DFT results

r²SCAN gives TaVMn2Fe2Ge2 (P-4m2) an electron occupation of the 5d subshell per tantalum atom of 4.2, a band center ε_5d − EF of occupied Ta states of -3.16 eV, an electron occupation of the 3d subshell per vanadium atom of 3.9, a band center ε_3d − EF of occupied V states of -2.31 eV, an electron occupation of the 3d subshell per manganese atom of 5.8 and a band center ε_3d − EF of occupied Mn states of -2.73 eV.
r²SCAN predicts that Pd6CuAl2 (Fmmm) has an elastic stiffness C44 of 88.6 GPa, an elastic stiffness C55 of 58.9 GPa and an elastic stiffness C66 of 87.3 GPa.
r²SCAN predicts that Hf2NiC (No. 63) has a main component Vzz of the EFG tensor at Ni of -9.70 ×10²¹ V/m², an asymmetry parameter of the electric field gradient at Ni of 0.77, an unsigned quadrupole coupling constant (QCC) of Ni of 38.0 MHz, a maximum nickel nuclear quadrupole resonance (NQR) frequency of 20.8 MHz, a main component Vzz of the EFG tensor at C of -0.96 ×10²¹ V/m² and an asymmetry parameter of the electric field gradient at C of 0.05.
r²SCAN+U predicts that CrVO3 (No. 1) has a hole mass mh at 11° off the b-axis of 4.7 m_e and a hole effective mass at 14 degrees from the direction perpendicular to the bc plane of 9.9 m_e.
r²SCAN predicts that Ca2Au6In (No. 164) has a main component Vzz of the EFG tensor at Ca of -0.82 ×10²¹ V/m², an asymmetry parameter of the electric field gradient at Ca of 0.00, an unsigned quadrupole coupling constant (QCC) of Ca of 0.811 MHz, a maximum calcium nuclear quadrupole resonance (NQR) frequency of 0.174 MHz, a main component Vzz of the EFG tensor at In of -2.45 ×10²¹ V/m² and an asymmetry parameter of the electric field gradient at In of 0.00.
LDA gives TiSiC2 (No. 160) a ΔEf of -0.08 eV per atom.
HSE predicts that Sn_{Se} in alpha-tin selenide (No. 62) (remark: further charges may be stable) has an ε(+4/0) − Ev of 0.33 eV, an Ec − ε(+4/0) of 0.71 eV, an ε(0/−1) − Ev of 0.73 eV, an Ec − ε(0/−1) of 0.31 eV, an ε(−1/−2) − Ev of 0.84 eV and an Ec − ε(−1/−2) of 0.20 eV.
PET-MAD-S 1.6 (machine-learned potential) gives InGa3AlSb5 (No. 8) (+1.5% uniaxial strain along [1-100]) a strain energy of 1.351 meV/atom and a uniaxial stress (+ tensile, − compressive) of 0.998 GPa.
LDA predicts that BClBrI (No. 11) (at 1 GPa) has a softest optical mode frequency at q = 0 (negative if unstable) of 33.94 cm-1.
r²SCAN and r²SCAN+rVV10 predicts that Cd3Te2Se (Cc) has a max. EO coefficient rij of 5.84 pm/V, a largest EO figure of merit n³r of 114 pm/V and a maximum electro-optic figure of merit n³r/ε (ε along the field) of 11.0 pm/V.
r²SCAN gives La2Bi4O9 (No. 165) an average electron effective mass of 0.96 m_e.
r²SCAN gives La3GeC (No. 26) an ε″ (interband, 3 eV) of 14 and an ε″ (interband, 5 eV) of 7.1.
r²SCAN predicts that Pd2Ga/AlGaN2(0001) has a specific interfacial energy of 1.62 J/m².
r²SCAN predicts that Mg4GaGe3 (No. 25) has an elastic stiffness C11 of 113 GPa, an elastic stiffness C12 of 18.8 GPa, an elastic stiffness C13 of 53.9 GPa, an elastic stiffness C22 of 107 GPa, an elastic stiffness C23 of 36.0 GPa and an elastic stiffness C33 of 103 GPa.
r²SCAN predicts that neutral Mo_{Hf} in Hf2Zr3MoN6 (No. 157) (36-atom cell) has an average nearest-neighbor outward relaxation at the defect site of -0.041 Å and a largest displacement magnitude among host-lattice atoms of 0.044 Å.
When Mo5Si3 (I4/mcm) is measured, the bulk modulus is 242 GPa (single crystal, average of single-crystal elastic constants). r²SCAN gives tetragonal Mo5Si3 (I4/mcm) a bulk modulus B of 256 GPa.